{"compound": "LiScSiO4", "space_group": "Pnma", "method": "DD-RSH-CAM", "theoretical excess of the least direct gap over the band gap by DD-RSH-CAM [eV]": 0.00}
{"compound": "Sr2HfPtO6", "space_group": "Fm-3m", "system": "under 10 GPa pressure", "method": "DFT (PBEsol)", "volume [Å³/atom]": 12.3}
{"compound": "VO2(M)", "system": "temperature: 300", "method": "r2SCAN+U", "share of the heat-carrying phonons' scattering that is by four-phonon collisions at 300 K by the Boltzmann equation in r2SCAN+U [%]": 9.9, "free path beyond which half of the heat is carried at 300 K by the Boltzmann equation in r2SCAN+U [nm]": 4.5, "rise in the lattice thermal conductivity in r2SCAN+U at 300 K with one isotope of each element [%]": 0}
{"compound": "CsGa3(SeO3)2F6", "space_group": "P6_3mc", "system": "calculated at 600 K", "method": "r2SCAN meta-GGA", "lattice thermal conductivity (a) [W/(m K)]": 1.6, "lattice thermal conductivity (b) [W/(m K)]": 1.6, "lattice thermal conductivity (c) [W/(m K)]": 0.67}
{"compound": "Co0.55B0.19P0.18Zr0.08 glass", "method": "r2SCAN meta-GGA", "remark": "a learned potential made the glass", "harmonic heat capacity (100 K) [J/(g K)]": 0.214, "harmonic heat capacity (150 K) [J/(g K)]": 0.311, "harmonic heat capacity (200 K) [J/(g K)]": 0.374, "harmonic heat capacity (250 K) [J/(g K)]": 0.415, "harmonic heat capacity (300 K) [J/(g K)]": 0.442, "harmonic heat capacity (400 K) [J/(g K)]": 0.474}
{"compound": "ordered AlAs0.2Sb0.8", "space_group": "R3m", "method": "DFT (PBEsol)", "lowest optical phonon at the zone centre (negative if imaginary) [cm⁻¹]": 37.38}
{"compound": "amorphous Al0.34Ta0.34Hf0.32O2", "method": "r2SCAN+rVV10", "remark": "a learned potential made the glass", "density [g/cm³]": 7.137, "Young's modulus [GPa]": 126.095, "mean coordination of the cations": 5.528, "mean bond length [Å]": 1.977, "formation energy [eV/atom]": -3.302}
{"compound": "Cs3Gd2Br9", "space_group": "R-3c", "method": "r2SCAN+rVV10", "volume [Å³/atom]": 36.5}
{"compound": "Gd2B", "space_group": "R-3m", "method": "r2SCAN meta-GGA", "formation energy [eV/atom]": 0.02}
{"compound": "Sc2Sn3Bi", "space_group": "I4_1/amd", "system": "Sn-site Zn (Zn_{Sn}) (next to 2 Bi, 6 Sc and 4 Sn), substituted fraction x = 1/12", "method": "r2SCAN meta-GGA", "density of states within about 0.4 eV of the Fermi level [states/eV per atom]": 0.441}
{"compound": "monoclinic As2Se3", "space_group": "P21/c", "system": "interstitial Ru", "method": "DD-RSH-CAM", "zero phonon line (electron capture at charge +2) [eV]": 1.21, "relaxation energy (electron capture at charge +2) [eV]": 0.23, "mean phonon energy (electron capture at charge +2) [meV]": 12, "lower bound on the Huang Rhys factor (electron capture at charge +2)": 19.3, "classical barrier to nonradiative capture (electron capture at charge +2) [eV]": 1.04, "emission peak if radiative (electron capture at charge +2) [eV]": 0.98}
{"compound": "Ba(ClO3)2", "space_group": "Fdd2", "method": "r2SCAN meta-GGA", "gap slope with pressure [meV/GPa]": -3.7, "theoretical gap slope with log volume [eV]": 0.12, "theoretical least direct gap slope with log volume [eV]": 0.43, "hydrostatic bulk modulus [GPa]": 31.6}
{"compound": "marcasite FeS2", "system": "positive charge carriers (holes)", "method": "r2SCAN+SOC", "remark": "The undoped crystal's own electrons and holes change the coefficient by 10 μV/K or more up to 10¹⁸ per cm³ at 900 K, and the second set's often at heavier doping and lower temperature too. Those values hang on the gap, and on giving electrons and holes the same relaxation time. r2SCAN usually makes a gap too narrow. HSE06 gives these bands a gap of 2.23 eV", "highest power factor over relaxation time (300 K) [×10¹⁰ W/(m K² s)]": 30, "highest power factor over relaxation time (600 K) [×10¹⁰ W/(m K² s)]": 66, "highest power factor over relaxation time (900 K) [×10¹⁰ W/(m K² s)]": 81}
{"compound": "ScRuGa5", "space_group": "P4/mmm", "method": "r2SCAN meta-GGA", "field gradient Vzz (Sc) [×10²¹ V/m²]": -1.53, "field gradient's asymmetry (Sc)": 0.00, "quadrupole coupling size (Sc) [MHz]": 8.15, "highest NQR line (Sc) [MHz]": 1.75, "field gradient Vzz (Ru) [×10²¹ V/m²]": 0.96, "field gradient's asymmetry (Ru)": 0.00}
{"compound": "Hf2W2C3", "space_group": "C2/m", "method": "r2SCAN meta-GGA", "absorption of a small sphere in water (400 to 700 nm) [μm²/μm³]": 12, "absorption of a small sphere in water (700 to 1350 nm) [μm²/μm³]": 6.2}
{"compound": "wurtzite AlN", "space_group": "P63mc", "system": "C on N's site next to C on N's site", "method": "r2SCAN meta-GGA", "remark": "C_N–C_N(+4) may not be converged; C_N–C_N(+3) may not be converged", "transition level above valence band (+4/+3) [eV]": 0.27}
{"compound": "Ba3Si2B6O16", "space_group": "P-1", "method": "HSE06 hybrid DFT", "theoretical least direct gap [eV]": 7.54}
{"compound": "Sc2Ti2O5S2", "space_group": "I4/mmm", "method": "r2SCAN meta-GGA", "energy above hull [meV/atom]": 64, "cohesive energy [eV/atom]": 6.43, "density [g/cm³]": 3.64}
{"compound": "BaSrAgBi", "space_group": "F-43m", "method": "r2SCAN meta-GGA", "remark": "without LO-TO splitting", "highest zone-center phonon [cm-1]": 98}
{"compound": "W2OF8", "space_group": "C2/m", "system": "biaxially strained by +3.6% in the (001) plane", "method": "rVV10", "lowest optical phonon at the zone centre (negative if imaginary) [cm⁻¹]": 24.13}
{"compound": "CaCo4O8", "space_group": "C2/m", "method": "r2SCAN+U", "volume [Å³/atom]": 9.2}
{"compound": "Ag4Cd2InGa", "space_group": "Cmmm", "method": "PET-OMat-S (machine-learned potential)", "volume [Å³/atom]": 19.5}
{"compound": "CaLaAl", "space_group": "C2/m", "method": "r2SCAN meta-GGA", "formation energy [eV/atom]": -0.26}
{"compound": "TiV3S8", "space_group": "P6_3mc", "method": "r2SCAN meta-GGA", "states at the Fermi level per eV per atom of its element (Ti 3d)": 0.19, "states at the Fermi level per eV per atom of its element (V 3d)": 0.44, "states at the Fermi level per eV per atom of its element (S 3p)": 0.082}
{"compound": "Hf6CoAl2", "space_group": "P-62m", "method": "r2SCAN meta-GGA", "volume [Å³/atom]": 19.4}
{"compound": "rhombohedral NaTlO2(10-14) on top of cubic Si(111)", "method": "r2SCAN+rVV10", "shortest distance across [Å]": 1.60}
{"compound": "BaIn4Bi2", "space_group": "C2/m", "method": "r2SCAN meta-GGA", "lowest optical phonon at the zone centre (negative if imaginary) [cm⁻¹]": 27.81}
{"compound": "Mg4PdPtCu6", "space_group": "R-3m", "method": "PET-OMat-S (machine-learned potential)", "formation energy [eV/atom]": -0.32}
{"compound": "B20 FeSi", "system": "under 4 GPa pressure", "method": "PET-OMat-S (machine-learned potential)", "remark": "without LO-TO splitting", "highest zone-center phonon [cm-1]": 480, "measured": "FeSi (cubic, P213) at ambient pressure: highest zone-centre phonon = 466 cm⁻¹ (single crystal, 20 K, infrared reflectivity with Kramers-Kronig analysis)"}
{"compound": "Sc2CoCu", "space_group": "P4/mmm", "method": "r2SCAN meta-GGA", "wavelength (dip in reflectance) [nm]": 400, "reflectance (dip in reflectance) [%]": 38}
{"compound": "Sr3BiO3Cl3", "space_group": "Pnma", "method": "r2SCAN+SOC", "valence spin splitting [meV]": 0.00, "valence spin splitting coefficient α [eV Å]": 0.00, "conduction spin splitting [meV]": 0.00, "conduction spin splitting coefficient α [eV Å]": 0.00}
{"compound": "Sr3ScRhO6", "space_group": "R-3c", "system": "electrons as charge carriers", "method": "HSE06+SOC", "Seebeck coefficient at 300 K (doping 1e+18 per cm³) [μV/K]": -751, "Seebeck coefficient at 300 K (doping 1e+19 per cm³) [μV/K]": -553, "Seebeck coefficient at 300 K (doping 1e+20 per cm³) [μV/K]": -355, "Seebeck coefficient at 300 K (doping 1e+21 per cm³) [μV/K]": -167}